DFT results

DFT-r2SCAN predicts that hexagonal barium gallium germanide (BaGaGe) (P-6m2) has a volume of 27.7 Å³/atom.

DFT-PBE predicts that tetragonal cesium tin lead iodide (Cs4Sn3PbI12) (I4/m) has a volume of 49.4 Å³/atom.

DFT-PBE predicts that 3C-SiC (+3% biaxial strain parallel to (110)) has a volume of 11.1 Å³/atom. Experimentally, unstrained SiC (F-43m) has a volume of 10.35 Å³/atom (diffraction).

DFT-r2SCAN predicts that Li2PdAu2 (R-3m) has a volume of 15.2 Å³/atom.

DFT (LDA) predicts that B1 NbC has a volume of 10.8 Å³/atom. Measurements on it find a volume of 11.16 Å³/atom (diffraction).

PET-OMAD-S (machine-learned potential) gives zinc-blende BeS (F-43m) (at 9 GPa) a volume of 13.0 Å³/atom.

DFT-PBEsol predicts that rhombohedral scandium gallium nitride (ScGaN2) (R-3m) (+1% biaxial strain parallel to (0001)) has a volume of 10.4 Å³/atom.

DFT-PBE predicts that cubic intermetallic ZrTi3Ni4Sn4 (P-43m) has a volume of 18.0 Å³/atom.

DFT-r2SCAN predicts that tetragonal potassium zinc telluride (K2ZnTe2) (I4/mmm) has a volume of 44.3 Å³/atom.

PET-OMAD-S (machine-learned potential) gives cubic ReO3 (under uniaxial strain of -0.75% in the [110] direction) a volume of 13.1 Å³/atom. Experimentally, unstrained ReO3 (Pm-3m) has a volume of 13.02 Å³/atom (diffraction).

r2SCAN+D4 gives C10S4Cl4 (P-1) a volume of 17.4 Å³/atom.

GFN1-xTB (tight binding) predicts that body-centered cubic Nb (+0.75% biaxial strain parallel to (001)) has a volume of 19.2 Å³/atom. As measured, unstrained Nb (Im-3m) has a volume of 18.07 Å³/atom (diffraction).

rSCAN gives NaCl-type BaS (at p = 4 GPa) a volume of 30.8 Å³/atom. In the lab, BaS (Fm-3m) at ambient pressure shows a volume of 32.58 Å³/atom (diffraction).

DFT (LDA) gives rhombohedral C (R-3m) a volume of 8.9 Å³/atom. In the lab, C (Fd-3m) shows a volume of 5.67 Å³/atom (diffraction).

HSEsol gives tetragonal copper tungsten selenide (Cu2WSe4) (I-42m) a volume of 23.9 Å³/atom.

r2SCAN+rVV10 gives rock-salt NaF (Fm-3m) (at p = 1.5 GPa) a volume of 11.5 Å³/atom. As measured, NaF (Fm-3m) at ambient pressure has a volume of 12.49 Å³/atom (341 K, diffraction).

DFT-PBEsol gives triclinic Cs2S2O7 (P1) a volume of 20.6 Å³/atom.

r2SCAN+U gives rhombohedral lead nickel oxide (PbNiO3) (R-3) a volume of 12.0 Å³/atom.

DFT-r2SCAN gives trigonal yttrium scandium copper germanide (YScCu2Ge2) (P-3m1) a volume of 17.7 Å³/atom.

DFT-r2SCAN gives tetragonal Sr3Si2O7 (I4/mmm) a volume of 11.1 Å³/atom.

PBE+D3(BJ) predicts that SnSSe (P3m1) has a volume of 22.9 Å³/atom.

PET-OMAD-S (machine-learned potential) gives tetragonal calcium rhodium silicide (CaRh2Si2) (I4/mmm) a volume of 16.3 Å³/atom.

DFT-PBEsol predicts that EuGe2-type CaSi2 has a volume of 20.8 Å³/atom. In the lab, it shows a volume of 22.25 Å³/atom (diffraction).

PET-OMAD-S (machine-learned potential) predicts that HfAu2Zn (Fm-3m) has a volume of 17.1 Å³/atom.